Simulation summary

Q: What does r²SCAN+D4 give for C4H5N3O2 (space group P1, No. 1) (P = 4.5 GPa)?
A: The volume per atom is 7.8 Å3/atom.
In the lab, C4H5N3O2 (P1) at ambient pressure shows a volume of 9.69 Å³/atom (105 K, diffraction).

Task: estimate the MACE-MPA-0 (machine-learned potential) result for Li5AgCu (space group Imm2, No. 44) (remark: without LO-TO splitting).
Answer: highest phonon wavenumber at q = 0 (without LO–TO splitting) 371 cm^-1

Task: estimate the r2SCAN meta-GGA result for FePa4O10 (space group I4/m, No. 87).
Answer: magnitude of the spin contribution to the iron magnetic moment in the presence of SOC 3.38 μB, magnitude of the spin contribution to the protactinium magnetic moment in the presence of SOC 0.12 μB and total spin moment M_spin with spin–orbit coupling (SOC) 0.55 μB per formula unit

Q: What does r2SCAN meta-GGA give for YRh4Ga3 (space group R-3m)?
A: The Ga 4p electron count per atom (filled states) is 2.1 and the EF-referenced center of mass of the occupied Ga 4p partial DOS is -4.00 eV.

Task: estimate the DFT (PBEsol) result for Au2PdSn (space group I-4m2, No. 119).
Answer: enthalpy of formation -0.22 eV per atom

Q: What does r²SCAN+U give for K4CuV5O15Cl (space group P4, No. 75)?
A: The E above hull is 0.0 meV/atom and the density ρ is 2.91 g/cm3.

Task: estimate the r²SCAN+U result for V3O5F3 (space group Cc, No. 9).
Answer: C44 45.4 GPa, C55 37.1 GPa, C66 22.8 GPa, C15 -9.7 GPa, C25 -0.8 GPa and C35 -2.1 GPa

Q: What does r2SCAN meta-GGA give for HoWO4Cl (space group C2/m, No. 12)?
A: The hole mass parallel to the c-axis is 0.57 m_0.

Task: estimate the r²SCAN+rVV10 result for NaTlTcBr6 (space group P-31c, No. 163).
Answer: Br quadrupolar coupling magnitude 250 MHz and highest NQR transition frequency for Br 126 MHz

Q: What does r²SCAN+rVV10 with HSE06 band edges give for V_As in ordered InAs0.25P0.75 (space group Amm2, No. 38) (under the most favorable growth conditions for the defect) (remark: further charges may be stable)?
A: The midgap formation energy is 1.63 eV.

Q: What does r²SCAN+rVV10 give for C5H11NO2 (space group Pnma, No. 62)?
A: The E above hull is 143 meV/atom, the cohesive energy (E_coh) is 4.28 eV per atom and the density ρ is 1.37 g/cm3.

Task: estimate the r²SCAN+rVV10 result for C5H4CuO4 (space group P41212).
Answer: shortest H–C bond length 1.08 Å, shortest C–O bond length 1.26 Å, shortest C–C distance 1.47 Å and shortest Cu–O bond length 1.92 Å

Q: What does r²SCAN+rVV10 with HSE06 band edges give for the NaAlF4(010)/Bi12GeO20(110) heterojunction?
A: The valence band offset (NaAlF4 relative to Bi12GeO20) is -3.58 eV and the conduction band offset (NaAlF4 relative to Bi12GeO20) is 2.34 eV.

Task: estimate the r2SCAN meta-GGA result for CoNi3Ga4 (space group I4/mmm, No. 139).
Answer: Ga 4p electron count per atom (filled states) 2.4 and EF-referenced center of mass of the occupied Ga 4p partial DOS -4.82 eV

Q: What does RPBE give for the (041) surface of Co2AlB2 (space group Cmmm, No. 65)?
A: The H adsorption energy (RPBE) is -0.07 eV, the N adsorption energy (RPBE) is -0.13 eV and the ΔE_H* − ΔE_N* (RPBE) is 0.06 eV.

Q: What does HSE06 hybrid DFT give for NH4FeBP2O8(OH) (space group P21/c, No. 14)?
A: The calculated band-gap energy is 4.17 eV.

Task: estimate the r2SCAN meta-GGA result for tetragonal dimanganese boride.
Answer: net spin moment 0.02 μ_B/atom

Task: estimate the r2SCAN meta-GGA result for BaTa2N4 (space group Cc, No. 9).
Answer: EFG Vzz (Ba) -12.3 ×10²¹ V/m², ηQ(Ba) 0.64, Ba quadrupolar coupling magnitude 70.0 MHz and highest NQR transition frequency for Ba 37.3 MHz

Task: estimate the r²SCAN+rVV10 with HSE06 band edges result for H_i in AgCdInSe3 (space group Cm, No. 8) (under the most favorable growth conditions for the defect).
Answer: ΔEf(q = +1) with the Fermi energy at the VBM 0.77 eV, ΔEf(q = 0) with the Fermi energy at the VBM 1.50 eV and ΔEf(q = -1) with the Fermi energy at the VBM 2.81 eV

Q: What does r2SCAN meta-GGA give for the (100) surface of CaNi5Ge3 (space group P4/mbm, No. 127) (outermost layer 2 Ni, subsurface Ni2Ge4)?
A: The workfunction is 4.97 eV.

Q: What does r2SCAN meta-GGA give for La2AgZn3Ga4 (space group P-4m2, No. 115)?
A: The ρλ along the worst axis is 22.8 ×10⁻¹⁶ Ω m².

Task: estimate the r²SCAN with hybrid band edges result for amorphous Nb1O1.52N0.65 on 4H-SiC (remark: a learned potential made the glass; this method failed a lab check: barrier for electrons).
Answer: conduction band offset (Nb1O1.52N0.65 relative to 4H-SiC) -0.576 eV

Task: estimate the r²SCAN+rVV10 result for chalcopyrite ZnGeSb2.
Answer: Δa/a (%) per 1% ΔV/V 0.34 and axial strain εc (%) at a volume strain of 1% 0.32

Q: What does r2SCAN meta-GGA give for Yb2BeSi2O7 (space group P-421m, No. 113)?
A: The average Bader volume of Yb is 14.7 Å3, the average Bader volume of Be is 1.4 Å3, the average Bader volume of Si is 2.8 Å3 and the average Bader volume of O is 14.6 Å3.

Task: estimate the r2SCAN meta-GGA result for Dy2Ni3Si5 (space group Ibam, No. 72).
Answer: average Dy Bader charge 1.57 e, average Ni Bader charge -0.82 e and average Si Bader charge -0.14 e

Task: estimate the EAM (force field) result for FeNi5 (space group P4/mmm, No. 123).
Answer: lowest optical-branch frequency at the BZ center (negative for an imaginary mode) 110.4 cm^-1

Q: What does r2SCAN meta-GGA give for Cs2MgPd3F12 (space group R-3m, No. 166)?
A: The D(EF) is 0.063 per eV per atom.

Q: What does r2SCAN meta-GGA give for Mg2Co2Ge (space group P4/mbm, No. 127)?
A: The EFG Vzz (Mg) is 1.83 ×10²¹ V/m², the ηQ(Mg) is 0.05, the Mg quadrupolar coupling magnitude is 8.81 MHz, the highest NQR transition frequency for Mg is 2.64 MHz, the EFG Vzz (Co) is 5.95 ×10²¹ V/m² and the ηQ(Co) is 0.66.

Q: What does r²SCAN + SOC give for InAsS3 (space group Cmc21, No. 36) (remark: The undoped crystal's own electrons and holes change the coefficient by 10 μV/K or more up to 10¹⁸ per cm³ at 900 K, and the second set's often at heavier doping and lower temperature too. Those values hang on the gap, and on giving electrons and holes the same relaxation time. r2SCAN usually makes a gap too narrow. HSE06 gives these bands a gap of 1.48 eV)?
A: The Seebeck coefficient Sa of the undoped material at 600 K is -315 uV/K, the Seebeck coefficient Sa of the undoped material at 900 K is -222 uV/K, the intrinsic Sbb(600 K) is -984 uV/K, the intrinsic Sbb(900 K) is -664 uV/K, the Seebeck tensor component Scc at 600 K without doping is 414 uV/K and the Seebeck tensor component Scc at 900 K without doping is 244 uV/K.

Task: estimate the r2SCAN meta-GGA result for V2Fe3Zn (space group P4/mmm, No. 123).
Answer: EFG Vzz (V) 1.25 ×10²¹ V/m², ηQ(V) 0.00, V quadrupolar coupling magnitude 1.57 MHz, highest NQR transition frequency for V 0.337 MHz, EFG Vzz (Zn) -1.67 ×10²¹ V/m² and ηQ(Zn) 0.00

Q: What does r2SCAN meta-GGA give for Y2CuB2 (space group Cmmm, No. 65)?
A: The Y 4d contribution to N(EF) in states per eV per Y atom is 0.87, the Cu 3d contribution to N(EF) in states per eV per Cu atom is 0.11 and the B 2p contribution to N(EF) in states per eV per B atom is 0.37.

Task: estimate the r2SCAN meta-GGA result for In3O3N (space group R-3m) (at 600 K).
Answer: κ_lat (a axis) 8.4 W/m-K, lattice thermal conductivity κl in the b direction 8.4 W/m-K and lattice thermal conductivity κl in the c direction 9.4 W/m-K